First-principles data

| Formula | Symmetry | Case | Method | Remark | Result | experiment |
|---|---|---|---|---|---|---|
| AuKS₅ | Ibam | P_S center, site 16k at 0.21 0.18 0.11 | r²SCAN with HSE06 band edges | - | E_ZPL (hole capture, initial charge -1) 1.56 eV; Franck–Condon relaxation energy on hole trapping by the -1 charge state 0.29 eV; average phonon energy ⟨ħω⟩ for hole trapping at a defect of charge -1 31 meV; lower-bound estimate of the Huang–Rhys parameter S for hole trapping in charge state -1 9.2; classical nonradiative hole-trapping barrier (defect charge -1 before capture) 1.42 eV; PL peak position for radiative hole capture by the -1 charge state 1.27 eV | - |
| rhodonite (MnO₃Si) | - | - | r²SCAN+U | - | V/N 12 Å³/atom | volume = 11.50 Å³/atom (diffraction) |
| GeK₂MgS₄ | C2 | - | GGA-PBEsol | - | ΔH_f -1.1 eV atom⁻¹ | - |
| Cu₅Ga₂Zn | P4/mmm | - | r²SCAN | - | distance between nearest copper atoms 2.52 Å; distance between the nearest copper and gallium atoms 2.52 Å; distance between the nearest copper and zinc atoms 2.54 Å | - |
| amorphous WO3 | - | electrons trapped by the film itself | HSE | this method failed its lab check; a learned potential made the glass; often metastable | SD of the (-1/-2) level above E_V over sites 0.17 eV | - |
| infinite-layer SrCuO2 | P4/mmm | - | PBEsol+D3(BJ) | - | ΔH_f -1.8 eV atom⁻¹ | - |
| CaMn₂O₆Y | Pmn2₁ | - | r²SCAN+U | - | C11 281 GPa; C12 146 GPa; C13 151 GPa; C22 273 GPa; C23 126 GPa; C33 290 GPa | - |
| Br₅RbTl₄ | Immm | - | r²SCAN+rVV10 | - | electron effective mass m* 0.58 m_0 | - |
| O₆RuSr₂Zr | Fm3̄m | - | GGA-PBEsol | - | mean density of states in a window of roughly ±0.2 eV centred on E_F 0.260 states/eV per atom; electron spin polarization in an energy window around E_F -80.64 %; G_VRH 88.51 GPa; Young's modulus (Voigt–Reuss–Hill average) 228.4 GPa; C11 370.7 GPa; C12 86.58 GPa | - |
| NaF(100) [Fm3̄m]/TiO₂(100) [P4₂/mnm] | - | - | r²SCAN+rVV10 | - | ideal work of separation 0.219 J/m^2; closest atomic contact across the interface 2.68 Å; interface dipole potential step ΔV -0.181 eV | - |
| Ga₃Ir₄SnY₂ | P4̄m2 | - | r²SCAN | - | DOS at E_F 0.42 per eV per atom | - |
| B₄Ca₃H₁₂O₃ | Cmc2₁ | - | r²SCAN shifted to the HSE06 gap | - | lowest photon energy with direct absorption coefficient α_dir ≥ 1 μm⁻¹ 7.25 eV; calculated absorption onset relative to the band gap 0.86 eV; lowest photon energy with direct absorption coefficient α_dir ≥ 10 μm⁻¹ 7.86 eV; absorption coefficient at 589 nm from direct transitions 0.00 per μm; photovoltaic efficiency limit of a 0.5 μm film from direct optical transitions 0.0 % | - |